Computed values

Q: What does DD-r²SCANH give for Tl₃WO₃F₃ (space group R3) (at 4 GPa)?
A: The calculated direct band gap is 5.186 eV.

Task: estimate the PET-OMat-S (machine-learned potential) result for ordered In₀.₅Ga₀.₅As (space group Pmm2) (remark: doubtful: the cell is unstable against strain in DFT).
Answer: G_VRH 15.08 GPa, isotropic Young's modulus in the Voigt–Reuss–Hill (VRH) scheme 41.65 GPa, Poisson's ratio (Hill) 0.381, polycrystalline P-wave velocity 3.503 km/s, transverse elastic wave velocity in the polycrystal 1.535 km/s and θD from the mean sound velocity 185.0 K

Q: What does MS-PBEl give for MgTiAuZn (space group F-43m)?
A: The formation enthalpy is -0.40 eV atom⁻¹.

Q: What does HSE06+D3(BJ) give for C₂MgN₂Se₂ (space group P2₁/c)?
A: The conduction-band effective mass is 1.25 m_e.

Task: estimate the r²SCAN with HSE06 band edges result for Al on Zn's site in ZnIn2SnP4 (space group I-42m) (in the growth that favours it most).
Answer: defect formation energy at mid-gap 0.02 eV

Task: estimate the r²SCAN+rVV10 with HSE06 band edges result for F4̄3m NbFeSb(110) with a Pca2₁ HfO₂(110) overlayer.
Answer: barrier height for holes going from HfO₂ to NbFeSb -3.48 eV and barrier height for electrons going from NbFeSb to HfO₂ 1.31 eV

Task: estimate the HSE06 result for Rb₄ZnCdPbSn (space group Cm).
Answer: volume 42.2 Å³/atom

Task: estimate the PBEsol result for LiCd₂AlSe₄ (space group I4̄).
Answer: calculated largest gap near EF 1.643 eV and calculated energy separation between the highest filled and lowest empty states 1.643 eV

Q: What does r2SCAN give for the (100) surface of orthorhombic Mn2B (space group Fddd)?
A: The WF is 4.48 eV.

Q: What does PBE0 give for a substitutional yttrium impurity at the zirconium site next to hydrogen in an interstitial position (Y_Zr–Hᵢ) in ordered Hf₀.₅Zr₀.₅O₂ (space group Pc) (an ordered alloy)?
A: The binding energy Eb (isolated defects minus complex) for (Y_Zr–Hᵢ)⁺¹ formed from Y_Zr⁰ + Hᵢ⁺¹ is 0.10 eV, the binding energy Eb (isolated defects minus complex) for (Y_Zr–Hᵢ)⁰ formed from Y_Zr⁻¹ + Hᵢ⁺¹ is 0.21 eV and the binding energy Eb (isolated defects minus complex) for (Y_Zr–Hᵢ)⁻² formed from Y_Zr⁻¹ + Hᵢ⁻¹ is 0.17 eV.

Task: estimate the r2SCAN result for Sr₂MgRhO₆ (space group I4/m) (at 300 K).
Answer: frequency at 50% cumulative lattice thermal conductivity 100 cm^-1 and frequency at 90% cumulative lattice thermal conductivity 543 cm^-1

Q: What does r²SCAN+rVV10 give for ordered In₃.₇₅Ga₀.₂₅Bi (space group P4/mmm)?
A: The indium 5s density of states at the Fermi energy per eV per indium atom is 0.13, the indium 5p density of states at the Fermi energy per eV per indium atom is 0.28, the gallium 4s density of states at the Fermi energy per eV per gallium atom is 0.059, the gallium 4p density of states at the Fermi energy per eV per gallium atom is 0.52, the bismuth 6s density of states at the Fermi energy per eV per bismuth atom is 0.043 and the bismuth 6p density of states at the Fermi energy per eV per bismuth atom is 0.46.

Task: estimate the r2SCAN result for hexagonal WC.
Answer: volume 10.4 Å³/atom
As measured, it has a volume of 10.38 Å³/atom (diffraction).

Q: What does r2SCAN give for YbGa₂N₂ (space group P6₃/mmc)?
A: The volume is 13.3 Å³/atom.

Task: estimate the r2SCAN result for Cs₆SBr (space group C2/m).
Answer: lowest principal resistivity ρ_min at room temperature (phonon scattering only) 23.48 micro-ohm cm

Q: What does r²SCAN with HSE06 band edges give for a missing oxygen atom (v_O) in BaWTeO₅F₂ (space group P2₁/c) (site 4e at 0.29 0.51 0.41) (remark: further charges may be stable)?
A: The emission FWHM at room temperature for electron capture in charge state +1 is 0.70 eV.

Q: What does r2SCAN give for Ru₂ZnB₂ (space group Cmmm)?
A: The shear modulus G is 99.9 GPa, the Young's modulus E is 260 GPa, the Poisson's ratio ν is 0.30, the ρ_calc is 9.16 g/cm3, the bulk modulus is 201 GPa and the elastic anisotropy (universal index) is 1.1.

Q: What does r2SCAN give for VCo (space group Cmmm) (no spin)?
A: The formation enthalpy is -0.01 eV atom⁻¹.

Task: estimate the r²SCAN+U result for pyrophanite (MnTiO₃) (space group R3̄).
Answer: electron effective mass mn* (density of states) 14 m_e, conduction band effective density of states Nc at room temperature 1.4e+21 cm⁻³, CB1–CB2 separation within the CBM spin channel 0.03 eV, hole mass 6.3 m_e, mdh* 16 m_e and Nv at room temperature 1.6e+21 cm⁻³

Task: estimate the r2SCAN result for VMnRuZn (space group F4̄3m).
Answer: fractional change in magnetic moment per fractional change in volume 1.61

Q: What does r2SCAN give for Sr2Pd4AuGa3 (space group P-4m2)?
A: The shear modulus G is 14.8 GPa, the Young's modulus E is 42.0 GPa, the Poisson's ratio ν is 0.42, the ρ_calc is 8.25 g/cm3, the bulk modulus is 87.0 GPa and the elastic anisotropy (universal index) is 0.92.

Task: estimate the r2SCAN result for Y₂Co₂IrB₆ (space group Cmmm).
Answer: worst-axis ρ0λ 29.8 ×10⁻¹⁶ Ω m²

Q: What does HISS give for Ta₄SnC₂As (112̄0) (space group P6̄m2) (4.9 Å film)?
A: The calculated VBM–CBM gap is 0.00 eV.

Q: What does r2SCAN give for Ba2PdPt3Sb4 (space group P-4m2)?
A: The reflectivity for light of wavelength 450 nm is 37 %, the reflectivity for light of wavelength 550 nm is 40 %, the reflectivity for light of wavelength 633 nm is 48 % and the reflectivity for light of wavelength 650 nm is 50 %.